Computed values

With HSE06, we obtain for perovskite TlMnF3 a calculated smallest direct gap of 4.44 eV and a calculated Eg (with SOC) of 4.16 eV. Calculations on Mo with PET-OMAD-S (machine-learned potential) yield a V/N of 15.3 Å³/atom. Experiment gives it a volume of 15.57 Å³/atom (diffraction). With r2SCAN+rVV10 and r2SCAN, we obtain for In2TeS2 (space group I4_1md) a peak center of the strongest Raman line of 177 1/cm, an area fraction of the most intense Raman line in per cent of 47, a Raman efficiency dS/dΩ of the most intense line of 2200 ×10⁻⁹ per cm per sr, a total Raman scattering efficiency of 4700 ×10⁻⁹ per cm per sr and a directionally averaged high-frequency permittivity of 5.52. With rev-vdW-DF2, we obtain for ZrSn3Se8 (space group P-3m1) (strained +2.25% in shear between [11-20] and [0001]) a total energy per atom referenced to zero strain of 0.352 meV atom⁻¹ and a shear stress τ of 0.206 GPa. With BEEF-vdW, we obtain for Zr3TiNb2Ge4 (space group Amm2) a density of states within about 0.2 eV of the Fermi energy of 0.486 states/eV per atom. Calculations on Li vacancy in CsLiHgS2 (space group Cmme) with r2SCAN+rVV10 with HSE06 band edges (remark: further charges may be stable) yield a (+3/+1) CTL above the VBM of 0.05 eV, a (+3/+1) CTL below the CBM of 3.45 eV, a (+1/−1) CTL above the VBM of 0.90 eV and a (+1/−1) CTL below the CBM of 2.59 eV. Calculations on La4Ni3Sb8 (space group I-42m) with r2SCAN+rVV10 yield an interband imaginary permittivity ε″ at 0.5 eV of 96, an interband imaginary permittivity ε″ at 0.75 eV of 42, an interband imaginary permittivity ε″ at 1 eV of 29, an interband imaginary permittivity ε″ at 1.25 eV of 15, an interband imaginary permittivity ε″ at 1.5 eV of 12 and an interband imaginary permittivity ε″ at 2 eV of 10. Calculations on LiMnO4·3H2O (space group P6_3mc) with r2SCAN yield a density of 2.19 g/cc, a ΔE vs. competing phases of 46 meV atom⁻¹ and a cohesive energy per atom of 3.82 eV/atom. Measurements on it find a density of 2.06 g/cm³ (hexagonal, 298 K).